Calculated properties

DD-r²SCANH gives Rb2SrCaAsP (space group Pmm2) (1 + 1 superlattice) a computed band-gap energy of 2.4 eV.
DFT (r2SCAN) predicts that MoSnY2O8 (space group I-4) has a frequency of the lowest Γ-point optical mode (negative values denote imaginary frequencies) of 113.0 cm⁻¹.
r²SCAN+rVV10 gives C12H10Br2Se2 (space group P21) a DOS effective mass m_d* of the conduction band of 2.1 mₑ, a conduction-band effective DOS at room temperature of 7.9e+19 cm^-3, an energy separation to the next conduction band of 0.04 eV, a hole effective mass m_p* of 2.3 mₑ, a hole DOS effective mass of 5.5 mₑ and an effective density of states in the valence band at room temperature of 3.2e+20 cm^-3.
r²SCAN+rVV10 gives C20H26O16Zn2 (space group P-1) a modulus of rigidity of 10.7 GPa, a Young's modulus of elasticity of 28.7 GPa, a Poisson ratio of 0.34, a crystallographic density D_x of 1.92 g cm⁻³, a K of 21.7 GPa and an elastic anisotropy index Aᵁ of 9.7.
r²SCAN+rVV10 gives Fm-3m Rh2P(100) on Fm-3m BaO(100), fit 2 (remark: this method failed a lab check: work of separation) an interface separation energy of 1.23 J/m2.
DFT (r2SCAN) gives PdTi2ZrN (space group P4/mmm) an interband ε_2 averaged over 800–2500 nm of 30.
r²SCAN shifted to the HSE06 gap predicts that Rb2ScIO6 (space group R-3m) has a lowest photon energy with direct absorption coefficient α_dir ≥ 1 μm⁻¹ of 4.32 eV, a computed blueshift of the absorption onset from the bandgap of 0.62 eV, a lowest photon energy with direct absorption coefficient α_dir ≥ 10 μm⁻¹ of 4.65 eV, an α at 589 nm (direct transitions only) of 0.00 per μm and a photovoltaic efficiency limit of a 0.5 μm film from direct optical transitions of 0.0 %.
DFT (r2SCAN) predicts that Pb2VO2F5 (space group P-1) has a single-crystal elastic constant C11 of 70.6 GPa, a single-crystal elastic constant C12 of 40.5 GPa, a single-crystal elastic constant C13 of 55.9 GPa, a single-crystal elastic constant C22 of 95.6 GPa, a single-crystal elastic constant C23 of 36.9 GPa and a single-crystal elastic constant C33 of 89.7 GPa.
DFT (r2SCAN) gives Cu2Ag7 (space group I4/mmm) a 450 nm reflectance of 69 %, a 550 nm reflectance of 86 %, a 633 nm reflectance of 94 % and a 650 nm reflectance of 95 %.
DFT (r2SCAN) gives ScPdSn (space group P-62m) a density of states at the Fermi level of 0.28 per eV per atom.
DFT (r2SCAN) predicts that NiPd2Pt2 (space group R-3m) has a number of 3d electrons per nickel atom in filled states of 8.6, a centre of gravity of the occupied Ni 3d states with respect to the Fermi energy of -2.40 eV, a number of 4d electrons per palladium atom in filled states of 9.3, a centre of gravity of the occupied Pd 4d states with respect to the Fermi energy of -2.51 eV, a number of 5d electrons per platinum atom in filled states of 9.0 and a centre of gravity of the occupied Pt 5d states with respect to the Fermi energy of -3.54 eV.
r²SCAN+rVV10 gives Ca2ZnBiAs (space group P21/m) (at 300 K) an a-axis phonon thermal conductivity κ_ph of 1.3 W m⁻¹ K⁻¹, a κ_L,b of 2.5 W m⁻¹ K⁻¹ and a κ_L,c of 0.89 W m⁻¹ K⁻¹.
DFT (r2SCAN) predicts that K3LaTe2O9 (space group P63/mmc) has a mean atomic volume of 16 Å³ per atom. Measurements on it find a volume of 15.92 Å³/atom (153 K, diffraction).
DFT (r2SCAN) predicts that Ir6SrSiSb3 (space group P-6m2) has a number of 5p electrons per antimony atom in filled states of 3.4 and a centre of gravity of the occupied Sb 5p states with respect to the Fermi energy of -4.88 eV.
DFT-PBEsol predicts that Ca2Ni4AgSn3 (space group P-4m2) has an E_f of -0.3 eV per atom.
PBEsol+D3 predicts that SnF4 (space group I-43m) has a frequency of the lowest Γ-point optical mode (negative values denote imaginary frequencies) of -55.57 cm⁻¹.
DFT (r2SCAN) gives IrSrN (space group P42/mmc) a mean Sr Bader volume of 17.2 Å3, a mean Ir Bader volume of 26.1 Å3 and a mean N Bader volume of 12.4 Å3.
DFT (r2SCAN) predicts that Bi2Ti3 (space group R-3m) has a density of states at the Fermi energy including spin-orbit interaction of 0.53 per eV per atom.
DFT (r2SCAN) predicts that a neutral H interstitial in Hf3Zr4N7 (space group C2/m) (42-atom cell) has a displacement d_max of the most displaced host atom of 0.168 angstrom.
DFT (r2SCAN) predicts that Pt7ScGe2 (space group I4/mmm) has a density of states at the Fermi level of 0.27 per eV per atom.
r²SCAN+rVV10 gives a Ti5Si4(100)/YPO4(100) stack a shortest nearest-neighbour distance across the interface of 1.96 angstrom and an interface dipole potential of 0.242 eV.
hybrid DFT (HSE06) gives CoBPO4(OH)2 (space group P3121) a largest absolute integrated magnetization in any Co atomic sphere of 2.66 μB.
r²SCAN+SOC predicts that Ir2SrP2 (space group P3221) (remark: The undoped crystal's own electrons and holes change the coefficient by 10 μV/K or more up to 10¹⁸ per cm³ at 300 K, up to 10²⁰ at 600 K and up to 10²⁰ at 900 K, and the second set's often at heavier doping and lower temperature too. Those values, of which some even have their sign reversed, hang on the gap, and on giving electrons and holes the same relaxation time. r2SCAN usually makes a gap too narrow. HSE06 gives these bands a gap of 0.51 eV) has an undoped conductivity σ along lattice vector a divided by scattering time τ at room temperature of 0.021 ×10¹⁸ per Ω m s, an undoped conductivity σ along lattice vector a divided by scattering time τ at 600 K of 0.81 ×10¹⁸ per Ω m s, an undoped conductivity σ along lattice vector a divided by scattering time τ at 900 K of 3.2 ×10¹⁸ per Ω m s, an intrinsic electrical conductivity in the c direction divided by the relaxation time at room temperature of 0.034 ×10¹⁸ per Ω m s, an intrinsic electrical conductivity in the c direction divided by the relaxation time at 600 K of 1.4 ×10¹⁸ per Ω m s and an intrinsic electrical conductivity in the c direction divided by the relaxation time at 900 K of 5.5 ×10¹⁸ per Ω m s.
DFT (r2SCAN) predicts that Pt4Ni3Sb (space group I4/mmm) has a saturation magnetization of 0.31 T and a spin polarization P at the Fermi energy of -62 %.
DFT (r2SCAN) gives β-Ca2SiO4 (space group P21/c) a temperature derivative of the valence band maximum energy at room temperature without thermal expansion of 0.85 meV/K, a ZPR_v at fixed lattice constants of 574 meV and a VB edge energy shift ΔE_v at room temperature excluding lattice expansion of 722 meV.
r²SCAN+rVV10 with HSE06 band edges gives a native Cd interstitial in Cd3HgTe4 (space group P-4m2) (under the most favorable growth conditions for the defect) an E_f(q = +2, E_F = E_VBM) of 0.13 eV, an E_f(q = +1, E_F = E_VBM) of 1.22 eV and an E_f(q = 0, E_F = E_VBM) of 2.32 eV.
DFT (r2SCAN) predicts that GaNiGe (space group F-43m) has a CIE 1976 lightness of 74, an a* of -1, a b* of -18 and a C*_ab of 18.
r²SCAN+rVV10 gives C13H10BrNO (space group P-1) an energy above the convex hull of 227 meV/atom, a cohesive energy of 5.19 eV per atom and a crystallographic density D_x of 1.77 g cm⁻³.
r²SCAN+U gives VGdO3 (space group P-1) a B_0 of 161 GPa.
r²SCAN+U predicts that FeCa2O3Cl (space group P4/nmm) has a DOS effective mass m_d* of the conduction band of 15 mₑ, a conduction-band effective DOS at room temperature of 1.4e+21 cm^-3, an energy of the next same-spin conduction band above the lowest conduction band of 0.00 eV, a hole effective mass m_p* of 1.4 mₑ, a hole DOS effective mass of 3.7 mₑ and an effective density of states in the valence band at room temperature of 1.8e+20 cm^-3.
hybrid DFT (HSE06) gives buergerite tourmaline NaFe3Al6Si6O30B3F a computed minimum direct energy gap of 3.96 eV.
DFT (r2SCAN) gives the (01-11) surface plane of SnLaBO5 (space group P31) (remark: may be polar) a surface energy of 1.1 J/m2.